Calculated properties

iridium silicide Ir$_3$Si$_4$ (Pnma) | DFT-r2SCAN | average volume per atom: 14.5 Å3/atom
Na2Mn3Br6Cl2 (R-3m) | r²SCAN+U+rVV10 | average volume per atom: 27.4 Å3/atom
pyrite-type silicon(IV) oxide | BKS (force field) | average volume per atom: 7.1 Å3/atom [experimental value: SiO2 (P3221): volume = 12.55 Å³/atom (diffraction)]
Mg2Pd2Sn (Immm) | DFT-r2SCAN | average volume per atom: 18.7 Å3/atom
nickel palladium selenide Ni$_2$PdSe$_4$ (Cmmm) | DFT-PBEsol | average volume per atom: 17.1 Å3/atom
Ca-Pb compound CaPb$_7$ (P4/mmm) | DFT-r2SCAN | average volume per atom: 30.6 Å3/atom
CsHF (C2/m), at 4.5 GPa | PET-OMat-S (machine-learned potential) | average volume per atom: 18.8 Å3/atom
scandium silicide Sc$_3$Si$_5$ (Fdd2) | DFT-r2SCAN | average volume per atom: 17.0 Å3/atom
MgHg4S3Te2 (R3m) | HSEsol | average volume per atom: 28.2 Å3/atom
Bi2 Br1 O4 Sm1 (P4/mmm) | DFT-HSE06 | average volume per atom: 17.8 Å3/atom [experimental value: volume = 17.56 Å³/atom (diffraction)]
Cl1 F1 Rb1 (I4/mmm) | DFT-PBEsol | average volume per atom: 24.3 Å3/atom
thorium titanium silicide ThTiSi (I4/mmm) | DFT-r2SCAN | average volume per atom: 22.2 Å3/atom
V-Fe-Pt compound V$_2$Fe$_3$Pt$_4$ (C2/m) | DFT-r2SCAN | average volume per atom: 13.9 Å3/atom
yttrium copper oxide YCuO$_3$ (R$\bar{3}$c) | MS-B86bl | average volume per atom: 10.9 Å3/atom
AlSn (P-6m2) | DFT (LDA) | average volume per atom: 21.6 Å3/atom
double perovskite MgLa$_2$GeO$_6$ | SevenNet-l3i5 (machine-learned potential) | average volume per atom: 12.1 Å3/atom
Ba3NpZr2O9 (P-3m1) | DFT-r2SCAN | average volume per atom: 15.7 Å3/atom
zinc manganese fluoride ZnMnF$_6$ (R$\bar{3}$) | r²SCAN+U | average volume per atom: 11.7 Å3/atom
Mn-Co-Al-Pb compound Mn$_2$Co$_6$Al$_7$Pb (P4/nmm) | DFT-r2SCAN | average volume per atom: 13.2 Å3/atom
strontium magnesium germanide SrMg$_2$Ge (P4/nmm) | DFT-r2SCAN | average volume per atom: 28.7 Å3/atom
Bi3 Sb2 Se1 (Immm) | DFT-HSE06 | average volume per atom: 30.4 Å3/atom
manganese monogermanide (P6/mmm) | PET-OMat-S (machine-learned potential) | average volume per atom: 15.0 Å3/atom
Y-Pd compound YPd (Cmcm) | HSEsol | average volume per atom: 21.7 Å3/atom
ZrZnSi (P-6m2) | DFT-r2SCAN | average volume per atom: 16.6 Å3/atom
Ge1 Li1 P1 (P3m1) | DFT-PBEsol | average volume per atom: 18.6 Å3/atom
Nb-Ni-Sn compound NbNiSn (F$\bar{4}$3m), at p = 4.5 GPa | DFT-HSE06 | average volume per atom: 17.1 Å3/atom
barium aluminum germanide Ba$_4$Al$_3$Ge$_5$ (P$\bar{6}$m2) | DFT-r2SCAN | average volume per atom: 28.3 Å3/atom
Ba1 O1 Pb1 Sb2 Sr2 (I4mm) | DFT-PBEsol | average volume per atom: 30.0 Å3/atom
B1 H1 P1 (P3m1) | DFT-r2SCAN | average volume per atom: 11.2 Å3/atom
Zn2Sc2O5 (R3m) | DFT-r2SCAN | average volume per atom: 12.2 Å3/atom
Ru-Co-Ni-Al compound RuCo$_2$NiAl$_2$ (P3m1), at p = 5 GPa | DFT-r2SCAN | average volume per atom: 11.6 Å3/atom
C$_2$H$_3$P (Cmc2$_1$) | PET-MAD-S 1.6+D3(BJ) (machine-learned potential) | average volume per atom: 12.9 Å3/atom